Simulation summary

Calculations on Sn4AuCa5 (No. 123) with r²SCAN yield a theoretical bandgap of 0.00 eV.
Calculations on HgNa6F12 (No. 148) with r²SCAN yield a theoretical bandgap of 0.00 eV.
With HSE, we obtain for AlCu2Ir (No. 216) a theoretical bandgap of 0.00 eV.
Experimentally, CaO (NaCl type, Fm-3m) at ambient pressure has a band gap of 7.0 eV (approximate value). Calculations on rocksalt CaO (No. 225) (at 4 GPa) with SCAN+rVV10 yield a theoretical bandgap of 4.13 eV.
Calculations on TeS (No. 19) with HSE yield a theoretical bandgap of 1.48 eV.
With HSE, we obtain for EuCaRb2Sb2 (No. 115) a theoretical bandgap of 1.91 eV.
Calculations on CePI (C2/m) with HSE yield a theoretical bandgap of 0.81 eV.
Calculations on Fe3Ti2Sc (No. 123) with HSE yield a theoretical bandgap of 0.00 eV.
With HSE, we obtain for Rb2SeF6 (No. 164) a theoretical bandgap of 5.42 eV.
With r²SCAN, we obtain for Al2Cs2As2S (No. 12) a theoretical bandgap of 2.02 eV.
With HSE, we obtain for Ga2BaLi2O2N2 (No. 84) a theoretical bandgap of 3.75 eV.
Experimentally, MgTe (F-43m) at ambient pressure has a band gap of 3.6 eV. Calculations on MgTe (F-43m) (at 4.5 GPa) with HSE yield a theoretical bandgap of 3.41 eV.